Simulation summary

Measurements on Cd0.75Zn0.25O (alloy, Fm-3m) find an optical gap of 2.8 eV.
Q: What does PBE0-1/3 give for ordered Cd0.75Zn0.25O (Cmmm)?
A: The calculated direct band gap is 2.290 eV.

Q: What does r²SCAN give for Sr2Mg2Ga intermetallic (C2/c)?
A: The mean net atomic charge of Sr from Bader analysis is 1.20 e, the mean net atomic charge of Mg from Bader analysis is 0.21 e and the mean net atomic charge of Ga from Bader analysis is -2.83 e.

Task: estimate the r2SCAN+U with 3 eV on Ti result for a (010) slab of titanium oxide Ti10O13 (C2/m) (on: cation, u: Ti 3).
Answer: E_ads (CO, metal/metalloid ion site) -1.20 eV, E_ads (H2O, metal/metalloid ion site) -0.85 eV and adsorption energy difference (CO minus H2O) at a metal or metalloid cation site -0.34 eV

Task: estimate the GGA-PBEsol result for Sc_Zr (site 1 of 2) in Zr4C2SbS (P-6m2) (1 of 16 replaced).
Answer: density of states N(E) averaged over approximately E_F ± 0.4 eV 0.379 states/eV per atom

Q: What does GGA-PBEsol give for rock-salt ScSe (Fm-3m) ((001) biaxial strain, ε = -1%)?
A: The lowest ω_opt(Γ) (< 0 if imaginary) is 241.3 cm-1.

Q: What does r2SCAN with HSE06 band edges give for V_Si in barylite-1O (Be2BaSi2O7) (at the defect's most favorable μ limit) (remark: further charges may be stable)?
A: The E_f(q = +2, E_F = E_VBM) is 2.01 eV, the E_f(q = +1, E_F = E_VBM) is 3.64 eV, the E_f(q = 0, E_F = E_VBM) is 5.79 eV, the E_f(q = -1, E_F = E_VBM) is 8.88 eV, the E_f(q = -2, E_F = E_VBM) is 12.10 eV and the E_f(q = -3, E_F = E_VBM) is 16.29 eV.

Task: estimate the r²SCAN result for Sc_Ca (site 1 of 2) in two-layer pseudowollastonite (CaSiO3) (1 of 6 replaced).
Answer: unit-cell parameter a 11.60 Å, lattice parameter b 6.800 Å, length of lattice vector c 10.61 Å, average nearest-neighbor distance at the 8-coordinate dopant site 2.479 Å and change in average atomic volume -1.176 %

Task: estimate the r²SCAN result for Fe3Pd13 intermetallic (Amm2).
Answer: magnetic moment 0.9 Bohr magnetons per atom